compound	space group	system	method	remark	calculated Eg [eV]	measured
(10-10) Zr3Ir2RhGa3 surface	P-62m, No. 189	film thickness 12.4 Å	HISS	-	0.0	-
Ag2Mo2O7	P-1	+2% biaxial strain in the (100) plane, other dimensions held	GW (G₀W₀@r2SCAN)	-	3.9	unstrained Ag2Mo2O7 (P-1): band gap = 2.63 eV (diffuse reflectance)
Cu3AsS4	Pmn21	-	HSE06	-	0.9	band gap = 1.3 eV (enargite)
Pd4Ag	Immm	(110) surface, 9.0 Å film	HSE06	-	0.0	-
ordered Cs0.25Rb0.5K0.25H	P4/mmm, No. 123	(001) in-plane biaxial strain of -1.5%	WC	-	2.1	-
Mn2CoGa	P4/mmm, No. 123	-	PBEsol	-	0.0	Mn2CoGa (F-43m): band gap = 0 eV (metallic, no gap)
C14H8O3	C2/c, No. 15	-	HSE06	-	2.8	-
MoNi2Al	P4/mmm, No. 123	+4.5% [110]/[001] shear strain	LDA (VWN)+SOC	-	0.0	-
PmP3O9	Cc, No. 9	-	HSE06	4f levels left out	7.5	-
Sr2Mg6Zn3	P-62m, No. 189	-	r²SCAN	-	0.0	-
NbCr6Mo	P4/mmm, No. 123	+3.38% [100]/[001] shear strain	vdW-DF3-opt1	-	0.0	-
Ta2V3Cu	R-3m, No. 166	-	HSE06	-	0.0	-